Simulation summary

vanadium silicide (VSi) in P213
functional: PBEsol+DMFT
Sommerfeld coefficient γ: 2.758 mJ/(mol K²)

Sn3V2S3Se7 in P3m1, lattice parameters set to V2Pt3S3Se7 values
functional: PBEsol+DMFT
Sommerfeld coefficient γ: 80.85 mJ/(mol K²)

Sc5RhGa4 intermetallic in P4/mmm, (1 1 0) surface, d_slab = 7.0 Å
functional: PBEsol+DMFT
Sommerfeld coefficient γ: 25.83 mJ/(mol K²)

Ta4Mo intermetallic in I4/m
functional: PBEsol+DMFT
Sommerfeld coefficient γ: 13.140 mJ/(mol K²)

vanadium tetraphosphide (VP4) in C2/c, +1% biaxial strain parallel to (100)
functional: PBEsol+DMFT
Sommerfeld coefficient γ: 9.765 mJ/(mol K²)

Ru3Ni in Cmmm, on the lattice of Fe3Ni
functional: PBEsol+DMFT
Sommerfeld coefficient γ: 18.868 mJ/(mol K²)

ZrNbSiC in P-6m2, on the lattice of ZrNbAlC
functional: PBEsol+DMFT
Sommerfeld coefficient γ: 4.544 mJ/(mol K²)

trimanganese silicide (Mn3Si) in Pm-3n, at a pressure of 4 GPa
functional: PBEsol+DMFT
Sommerfeld coefficient γ: 31.664 mJ/(mol K²)
experiment: Mn3Si (Fm-3m): Sommerfeld coefficient = 68.8 mJ/(mol K²) (roughly, at low temperatures, from the heat capacity, on a polycrystal)

niobium gold boride (Nb2AuB2) in Cmmm
functional: PBEsol+DMFT
Sommerfeld coefficient γ: 4.930 mJ/(mol K²)

MoB in I41/amd, at 4 GPa
functional: PBEsol+DMFT
Sommerfeld coefficient γ: 1.600 mJ/(mol K²)
experiment: MoB (phase not stated) at ambient pressure: Sommerfeld coefficient = 2.32 mJ/(mol K²)

ZrVCN in P4/nmm, lattice parameters set to VTiCN values
functional: PBEsol+DMFT
Sommerfeld coefficient γ: 5.052 mJ/(mol K²)

RuPtAl2 in P4/mmm
functional: PBEsol+DMFT
Sommerfeld coefficient γ: 1.536 mJ/(mol K²)

TiSTe in R-3m, sheet, 2 layers
functional: PBEsol+DMFT
Sommerfeld coefficient γ: 4.182 mJ/(mol K²)

AgNi5 intermetallic in Pmmm
functional: PBEsol+DMFT
Sommerfeld coefficient γ: 134.04 mJ/(mol K²)

TaNbPd intermetallic in P4/nmm, -1.5% biaxial strain parallel to (001)
functional: PBEsol+DMFT
Sommerfeld coefficient γ: 5.064 mJ/(mol K²)

Hf2Mo3Cr intermetallic in R-3m
functional: PBEsol+DMFT
Sommerfeld coefficient γ: 8.574 mJ/(mol K²)

Ru2CaGeAs in I4mm
functional: PBEsol+DMFT
Sommerfeld coefficient γ: 7.465 mJ/(mol K²)

L12 Ir3Nb
functional: PBEsol+DMFT
Sommerfeld coefficient γ: 3.488 mJ/(mol K²)

neodymium iron silicide (NdFe2Si2) in I4/mmm, (1 0 1) surface, d_slab = 7.3 Å
functional: PBEsol+DMFT
Sommerfeld coefficient γ: 47.650 mJ/(mol K²)

BiTiO3 in R-3c
functional: PBEsol+DMFT
Sommerfeld coefficient γ: 7.005 mJ/(mol K²)

Ti2AgAl3 in P63/mmc
functional: PBEsol+DMFT
Sommerfeld coefficient γ: 20.724 mJ/(mol K²)

Co4Cu5 intermetallic in I4/mmm
functional: PBEsol+DMFT
Sommerfeld coefficient γ: 172.53 mJ/(mol K²)

La3Ni2N6 in I4/mmm
functional: PBEsol+DMFT
remark: not the ground state
Sommerfeld coefficient γ: 13.30 mJ/(mol K²)

FeTlAl in I4mm
functional: PBEsol+DMFT
Sommerfeld coefficient γ: 11.079 mJ/(mol K²)